Calculated properties

crystal & symmetry & case & method & result & measured \\
\hline
In(101)–MgF$_2$(110) interface & - & - & r2SCAN+rVV10 & interface spacing 2.46 angstrom & - \\
NiTeI2 & P21/m & - & r2SCAN+U+rVV10 & net magnetic moment μ 0.0 μB/atom & - \\
1T-TiSe$_2$ & P-3m1, No. 164 & - & r2SCAN+rVV10 & B/G 1.46; speed of longitudinal sound waves 3.68 km/s; transverse wave speed c$_T$ 2.20 km/s; mean sound speed 2.44 km/s; Θ$_D$ 259 K; theoretical minimum κ$_L$ 0.57 W/(m K) & Debye temperature 220 K (hexagonal layered, charge density wave state, ceramic, calorimetric, low-temperature heat capacity fit) \\
MgCu$_2$GeTe$_4$ & I-42m, No. 121 & under 6 GPa pressure & DFT-LDA & theoretical energy band gap 0.2 eV & - \\
KLiPuO$_3$ & P2$_1$/m, No. 11 & - & r2SCAN+U & magnitude of the spin contribution to the plutonium magnetic moment in the presence of SOC 3.34 Bohr magnetons; total spin magnetic moment with spin-orbit coupling 3.85 μB per formula unit & - \\
cubic In$_2$Ge$_2$O$_7$ & - & conduction electrons & r2SCAN + spin-orbit coupling & Seebeck coefficient at 600 K and a carrier concentration of 1e+18 cm⁻³ -393 uV/K; Seebeck coefficient at 600 K and a carrier concentration of 1e+19 cm⁻³ -204 uV/K; Seebeck coefficient at 600 K and a carrier concentration of 1e+20 cm⁻³ -66 uV/K & - \\
TeAsBr & P3m1, No. 156 & fixed TeAsI cell & HSE06+D3 & average nearest-neighbour interatomic distance 2.817 angstrom; mean distance between the bromine site and the 3 closest atoms 2.880 angstrom & - \\
CaLa$_3$Rh$_8$ & R3m, No. 160 & - & r²SCAN & width of the hyperbolic region 0.00 eV; mean imaginary part of the interband dielectric function from 800 to 2500 nm 52 & - \\